Computed values

szmikite (MnSO4·H2O) by r²SCAN+U -> computed minimum direct band gap 4.58 eV
NaSnP (R3m) by HSE06 -> computed minimum direct band gap 1.90 eV
NdCuTe2 (P21/c) by HSE06 (remark: 4f levels left out) -> computed minimum direct band gap 1.13 eV, computed band gap in the presence of spin-orbit coupling 0.91 eV
Rb3CmV2O8 (P-3m1) by HSE06 -> computed minimum direct band gap 4.79 eV, computed band gap in the presence of spin-orbit coupling 4.08 eV
Cs3Y3PuS8 (R-3m) by HSE06 -> computed minimum direct band gap 2.12 eV
Ba3V2O8 (R-3m), on the r2SCAN structure by HSE06 with spin-orbit coupling -> computed minimum direct band gap 5.55 eV; vs expt.: optical gap = 3.57 eV (powder, diffuse reflectance edge)
orthorhombic SZO (Pnma) by HSE06 -> computed minimum direct band gap 5.35 eV, computed band gap in the presence of spin-orbit coupling 5.31 eV
hydrophilite (calcium chloride) by r²SCAN-L -> computed minimum direct band gap 5.75 eV; vs expt.: band gap = 10.5 eV (single crystal, XPS and quantum yield)
ZnSeO3 (Pnma) by HSE06 -> computed minimum direct band gap 5.39 eV, computed band gap in the presence of spin-orbit coupling 5.17 eV
FrLiMnS2 (I-4m2) by r²SCAN+rVV10 -> computed minimum direct band gap 2.67 eV, computed band gap in the presence of spin-orbit coupling 2.43 eV
Ba2YTaS6 (R-3m) by HSE06 -> computed minimum direct band gap 1.11 eV, computed band gap in the presence of spin-orbit coupling 1.10 eV, computed SOC-corrected minimum direct gap 1.10 eV
NaCdAlCl6 (P312) by r²SCAN+rVV10 -> computed minimum direct band gap 4.97 eV
Mg5SeS4 (I4/mmm) by HSE06 -> computed minimum direct band gap 3.66 eV, computed band gap in the presence of spin-orbit coupling 3.44 eV
RhHfO2(BO3) (Pc) by r²SCAN -> computed minimum direct band gap 1.77 eV
AgAsO2 (P21) by r²SCAN -> computed minimum direct band gap 3.08 eV
Cs3K2PuF9 (P-3m1) by HSE06 -> computed minimum direct band gap 3.98 eV